Compound & Space group & Case & Functional & Remark & Result & lab value \\
\hline
ordered Hf0.25Zr0.25Ti0.5S2 & P3m1 & - & r²SCAN & doubtful: it includes the strain energy of another functional's geometry & E_f -1.65 eV per atom & - \\
ordered In0.5Ga0.5S & Pmn21 & - & DFT-LDA & - & calculated E_g^dir 1.769 eV & - \\
AlCu & Pm-3m & (001) plane strained biaxially by +0.8% & DFT-LDA & doubtful: the k-mesh, or the interpolation on it, may be too coarse & V/N 12.4 Å^3/atom & unstrained AlCu (C2/m): volume = 14.03 Å³/atom (diffraction) \\
MnO4Pb2 & P-421c & - & r2SCAN+rVV10 & - & E_f -1.66 eV per atom & - \\
rutile O2Sn & - & - & r²SCAN & without LO-TO splitting & highest optical phonon frequency at Γ 764 1/cm & highest zone-centre phonon = 773 cm⁻¹ (rutile (cassiterite), Raman) \\
Mg2MnSnO6 & R3 & at 300 K & r2SCAN+U & - & cubic-to-harmonic force ratio in percent at classical thermal displacements 14; Γ_4ph as a percentage of Γ_total for heat-carrying phonons 2; percentage contribution of tunneling to thermal conductivity 2 & - \\
AgBaSSe2Y & Cmcm & - & r2SCAN with spin–orbit coupling & - & spin-orbit split-off energy 0.20 eV; energy separation of the spin-split valence bands 0.00 meV; VB spin-splitting coefficient α 0.00 eV Å; conduction-band spin splitting 0.00 meV; spin-splitting strength α in the conduction band 0.00 eV Å & - \\
Fe2Ti3V & P4/mmm & - & r²SCAN & - & V_zz at the V nucleus 4.64 ×10²¹ V/m²; EFG asymmetry parameter η at the V site 0.00; absolute value of eQV_zz/h at the vanadium nucleus 5.84 MHz; highest V NQR frequency 1.25 MHz; V_zz at the Fe nucleus -1.77 ×10²¹ V/m²; EFG asymmetry parameter η at the Fe site 0.00 & - \\